Computed values

* Mg2Mn3O8 (P6_3mc, no. 186): r²SCAN+U rate of change of the band gap with pressure 19.7 meV/GPa, calculated bandgap volume deformation potential αV -2.99 eV, calculated hydrostatic deformation potential of the lowest direct gap (dE/d ln V) -2.00 eV, logarithmic volume derivative of the magnetic moment 0.35, hydrostatic bulk modulus 152 GPa
* C2H10N2O6P2Zn2 (P2_1/c, no. 14): r²SCAN+rVV10 rate of change of the band gap with pressure 128 meV/GPa, calculated bandgap volume deformation potential αV -3.16 eV, calculated hydrostatic deformation potential of the lowest direct gap (dE/d ln V) -2.59 eV, hydrostatic bulk modulus 24.8 GPa
* BaSrMgAsP (Cmc21): r²SCAN+rVV10 rate of change of the band gap with pressure -20.2 meV/GPa, calculated bandgap volume deformation potential αV 0.80 eV, hydrostatic bulk modulus 39.7 GPa
* Li4BeN2 (R-3m, no. 166): r2SCAN meta-GGA rate of change of the band gap with pressure -3.3 meV/GPa, calculated bandgap volume deformation potential αV 0.24 eV, calculated hydrostatic deformation potential of the lowest direct gap (dE/d ln V) -4.04 eV, hydrostatic bulk modulus 71.8 GPa
* BaCO3 (Pmmn): r2SCAN meta-GGA rate of change of the band gap with pressure 20.5 meV/GPa, calculated bandgap volume deformation potential αV -1.28 eV, calculated hydrostatic deformation potential of the lowest direct gap (dE/d ln V) -1.88 eV, hydrostatic bulk modulus 62.7 GPa [experiment: BaCO3 (Pnma): bulk modulus = 48 GPa (powder, high-pressure X-ray diffraction)]
* C2H6Br2SSe (P2_1/c, no. 14): r²SCAN+rVV10 rate of change of the band gap with pressure -23.2 meV/GPa, calculated bandgap volume deformation potential αV 0.26 eV, calculated hydrostatic deformation potential of the lowest direct gap (dE/d ln V) 0.26 eV, hydrostatic bulk modulus 11.3 GPa
* ScTaNbO6 (P42nm): r2SCAN meta-GGA rate of change of the band gap with pressure -4.1 meV/GPa, calculated bandgap volume deformation potential αV 0.91 eV, calculated hydrostatic deformation potential of the lowest direct gap (dE/d ln V) 0.50 eV, logarithmic volume derivative of the magnetic moment 0.34, hydrostatic bulk modulus 223 GPa
* KC3O5N4H (P-1, no. 2): r2SCAN meta-GGA rate of change of the band gap with pressure -32.1 meV/GPa, calculated bandgap volume deformation potential αV 0.55 eV, calculated hydrostatic deformation potential of the lowest direct gap (dE/d ln V) 0.55 eV, hydrostatic bulk modulus 17.1 GPa
* Al(OH)2Br·2H2O (C2/c, no. 15): r²SCAN+rVV10 rate of change of the band gap with pressure 101 meV/GPa, calculated bandgap volume deformation potential αV -2.35 eV, hydrostatic bulk modulus 23.2 GPa
* ZnN4H8Te (P2_1, no. 4): r²SCAN+rVV10 rate of change of the band gap with pressure 143 meV/GPa, calculated bandgap volume deformation potential αV -3.08 eV, calculated hydrostatic deformation potential of the lowest direct gap (dE/d ln V) -3.13 eV, hydrostatic bulk modulus 21.5 GPa
* Sr2MgN2 (Ibam, no. 72): r2SCAN meta-GGA rate of change of the band gap with pressure -23.6 meV/GPa, calculated bandgap volume deformation potential αV 1.83 eV, calculated hydrostatic deformation potential of the lowest direct gap (dE/d ln V) 1.83 eV, hydrostatic bulk modulus 77.7 GPa
* AgTiF5 (Immm, no. 71): r2SCAN meta-GGA rate of change of the band gap with pressure -99.8 meV/GPa, calculated bandgap volume deformation potential αV 4.59 eV, calculated hydrostatic deformation potential of the lowest direct gap (dE/d ln V) 4.55 eV, hydrostatic bulk modulus 45.9 GPa
* AuAlS2 (Pccm, no. 49): r²SCAN+rVV10 rate of change of the band gap with pressure -231 meV/GPa, calculated bandgap volume deformation potential αV 4.82 eV, calculated hydrostatic deformation potential of the lowest direct gap (dE/d ln V) 3.04 eV, hydrostatic bulk modulus 20.8 GPa
* Co2Ge3O8 (C2/m, no. 12): r²SCAN+U rate of change of the band gap with pressure 28.4 meV/GPa, calculated bandgap volume deformation potential αV -4.68 eV, calculated hydrostatic deformation potential of the lowest direct gap (dE/d ln V) -4.68 eV, logarithmic volume derivative of the magnetic moment 0.02, hydrostatic bulk modulus 164 GPa